Simulation summary

Formula	Symmetry	Case	Functional	Remark	Calculated band gap [eV]	experimental value
Lu2Sn2O7	Fd-3m	-	HSE06 hybrid DFT	-	4.42	-
Y₂CSe	R3̄m	-	r2SCAN meta-GGA	-	0.10	-
PbAl2S4	I422	-	HSE06 hybrid DFT	-	3.02	-
GaAuSc	P6₃/mmc	(112̄0) face, 8.8 Å thick	WC	-	0.00	-
Li3TaSSe3	R3m	-	sX-LDA	-	3.15	-
Gd₂BaSi₃O₁₀	P2₁/m	-	HSE06 hybrid DFT	-	6.54	-
Rb2NaPbF6	I4/m	-	HSE06 hybrid DFT	-	1.28	-
Gd₃LiS₄	Pm3̄m	-	HSE06 hybrid DFT	-	0.00	-
Ce₂GeTaN₅	Cmc2₁	-	r2SCAN meta-GGA	-	0.00	-
CrNa₂Br₄	C2/m	-	HSE06 hybrid DFT	-	3.10	-
MgCa₂Si₂O₇	P4̄2₁m	-	HSEsol	-	6.24	optical gap 7.0 eV (roughly, between 10 K and room temperature, from the excitation spectra of Eu²⁺)
PtPdCo₂	P4/nmm	-	HSE06 hybrid DFT	-	0.00	-
Ge₅Si	I4̄m2	-0.8% (001) biaxial strain	rSCAN	-	0.65	-
Be₂YRbBr₈	R3̄	-	HSE06 hybrid DFT	-	4.32	-
Mo₀.₇₅Cr₀.₂₅Te₂	P6₃/mmc	statistically disordered mixed crystal	HSE06 hybrid DFT	-	0.37	-
MgHg2CdSe4	I-42m	-	HSE06 hybrid DFT	-	1.13	-
Sn₃TiSSe₇	P3m1	-	HSE12	-	1.04	-
ZnBr₂	I4₁/acd	-	HSE06 hybrid DFT	it relaxed far from the starting structure	4.82	-
Sn₂Ca₃SrO₈	Pm	-	r2SCAN0	-	5.60	-
Mg₆STe₅	P3m1	-	WC	-	1.91	-
Y₂C	P3̄m1	(112̄0) face, 8.9 Å thick	r2SCAN meta-GGA	-	0.00	bulk Y2C (R-3m): band gap 0 eV (metallic, no gap)
PbSn₃Co₂	Fmm2	-	HSE12	-	0.00	-
Zr₈ZnN₄	I4/m	-	HSE06 hybrid DFT	-	0.00	-
ZnCdGe₂As₄	I4̄	-0.8% uniaxial strain parallel to [001]	DFT (PBEsol)	-	0.00	-